Computed values

## nickel titanium molybdenum oxide (NiTiMoO6) [No. 102]
r2SCAN+U results
calculated lowest direct bandgap: 1.86 eV

## potassium copper mercury fluoride (KCuHgF6) [No. 149]
DFT-HSE06 results
calculated lowest direct bandgap: 3.58 eV
calculated band gap with SOC: 3.35 eV

## HfZrOs4Si2 [P4/mmm]
DFT-r2SCAN results
calculated lowest direct bandgap: 0.74 eV

## AlTeBr [No. 58]
DFT-HSE06 results
calculated lowest direct bandgap: 3.68 eV

## sodium zinc sulfide (Na14Zn2S9) [No. 147]
DFT-HSE06 results
calculated lowest direct bandgap: 3.41 eV
calculated band gap with SOC: 3.39 eV

## BiCs5O4F2 [No. 38]
DFT-HSE06 results
calculated lowest direct bandgap: 3.73 eV
calculated band gap with SOC: 3.75 eV
calculated smallest direct gap including spin–orbit coupling (SOC): 3.75 eV

## ushkovite (MgFe2(PO4)2(OH)2·8H2O)
DFT-HSE06 results
calculated lowest direct bandgap: 3.84 eV

## C7H9NOS [No. 14]
DFT-HSE06 results
calculated lowest direct bandgap: 4.70 eV
calculated band gap with SOC: 4.70 eV

## aluminum titanium sulfide (Al2TiS4) [No. 115]
HSE06+D3 results
calculated lowest direct bandgap: 0.88 eV
ρ_calc: 3.10 g/cc

## lithium yttrium sulfide (LiYS2) [No. 166]
DFT-HSE06 results
calculated lowest direct bandgap: 3.98 eV
calculated band gap with SOC: 2.83 eV

## barium calcium aluminum phosphide (Ba2CaAl2P4) [No. 12]
DFT-HSE06 results
calculated lowest direct bandgap: 1.08 eV
calculated band gap with SOC: 1.00 eV

## KGdS2O8 [No. 2]
DFT-HSE06 results
calculated lowest direct bandgap: 7.42 eV

## cubic ZrBaO3
GW (G0W0@r2SCAN) results
calculated lowest direct bandgap: 5.47 eV
Z(VBM): 0.76
quasiparticle weight at the conduction band minimum: 0.82
calculated band gap with SOC: 5.13 eV
calculated smallest direct gap including spin–orbit coupling (SOC): 5.41 eV
experiment: smallest direct gap 4.86 eV (cubic perovskite, UV-visible transmittance), band gap 5.0 eV (perovskite, powder, optical spectroscopy)

## rubidium gallium hydride (RbGaH2) [No. 62]
DFT-HSE06 results
calculated lowest direct bandgap: 2.20 eV
calculated band gap with SOC: 2.11 eV

## cesium magnesium bromide (CsMgBr3) [No. 221]
DFT-r2SCAN results
calculated lowest direct bandgap: 3.78 eV

## sodium lithium vanadium sulfide (NaLi2VS4) [No. 121]
DFT-HSE06 results
calculated lowest direct bandgap: 2.70 eV
calculated band gap with SOC: 2.41 eV